Simulation summary

Formula	Symmetry	measured	Theory	Volume [Å³ per atom]
SrCrSi4O10	P4/ncc, no. 130	volume 13.50 Å³/atom (diffraction)	HISS	13.5